Computed values

crystal & space group & case & functional & remark & result & measured \\
\hline
Th$_4$Si$_3$As & #221 & - & DFT-r2SCAN & - & phonon-limited resistivity at room temperature along the most conductive direction (r2SCAN) 31.29 μΩ cm; ρ$_{max}$/ρ$_{min}$ over crystal directions in r2SCAN 1; phonon contribution to the resistivity at 77 K (Ziman formula, r2SCAN meta-GGA) 4.27 μΩ cm; temperature coefficient of the phonon-limited resistivity at room temperature in r2SCAN 0.38 % per K; Drude mean free time of electrons at room temperature from the r2SCAN functional 17.9 fs; r2SCAN plasma frequency 2.96 eV & - \\
MgGeS$_3$ & #148 & - & PET-OMAD-S (machine-learned potential) & - & elastic stiffness constant C$_{44}$ 28.66 GPa; ν (Hill average) 0.313; v$_L$ (polycrystal) 5.886 km s⁻¹; polycrystalline shear wave velocity 3.070 km s⁻¹; elastic Debye temperature θ$_D$ 385.0 K & - \\
dolomite-type MgSn(BO$_3$)$_2$ & - & - & DFT-r2SCAN & - & atomic volume 9.6 Å3/atom & volume = 9.55 Å³/atom (diffraction) \\
Pd$_6$In$_2$B & #164 & - & DFT-r2SCAN & - & net magnetic moment μ 0.00 μ_B/atom & - \\
NiSbP & #9 & - & DFT-r2SCAN & - & E$_{form}$ -0.16 eV/atom & - \\
RbEuO2 & R-3m & - & r²SCAN+rVV10 & - & calculated density 6.32 g/cm3; ΔE vs. competing phases -156 meV per atom; E$_{coh}$ per atom 4.82 eV/atom & - \\
cubic antiperovskite MgCNi$_3$ & - & ε$_{biax}$ = +2% in the (001) plane & PET-MAD-S 1.6 (machine-learned potential) & without LO-TO splitting & highest optical phonon frequency at Γ 647 1/cm & - \\
Sb$_2$S$_3$ & - & 2D slab, biaxially strained in plane by +0.75% & HSE06@PBE & - & calculated E$_g$ 1.73 eV & - \\
Li$_5$ScS$_4$ & #166 & non-spin-polarized & DFT-r2SCAN & - & calculated density 2.04 g/cm3; E$_{coh}$ per atom 4.02 eV/atom & - \\
InOF & #166 & - & DFT-PBEsol & doubtful & hole conductivity effective mass (directional harmonic mean) 3.273 m_e & - \\
MgThTe$_3$ & #63 & - & DFT-r2SCAN & - & atomic volume 30.8 Å3/atom & - \\
Mn$_3$Cu$_3$GeP$_2$ & #189 & - & DFT-r2SCAN & - & maximum on-site magnetic moment 3.88 μB; saturation magnetic polarisation J$_s$ 0.00 T; magnitude of the spin polarisation of the Fermi-level density of states 0.0 %; lowest energy among non-FM spin configurations, referenced to FM -179.5 meV per magnetic atom & - \\